First-principles data

According to r2SCAN+rVV10, BaYbSbH in P4/nmm has a density of 6.82 g/cm³, an energy above competing phases of 10 meV/atom and a cohesive energy of 3.47 eV/atom.
According to HSE06, B3 La3 Li2 O10 in Cm, #8 has a theoretical least direct gap of 5.90 eV.
Experimentally, Mo1 O7 V1 Y2 (Fd-3m) has a saturation moment per atom of 0.2055 μB (polycrystal, 2 K, SQUID magnetometry). At the r2SCAN+U level, Mo1 O7 V1 Y2 in Imma, #74 shows a largest atomic moment of 1.11 μB, a magnetisation of 0.27 T, a size of the spin polarisation at Fermi level of 100 % and a lead of parallel spins over the best other order of 6 meV per magnetic atom.
According to r2SCAN+U, La2 Mn1 O4 in I4/mmm, #139 has a density of 6.61 g/cm³, an energy above competing phases of 107 meV/atom and a states at Fermi level of 0.11 per eV per atom.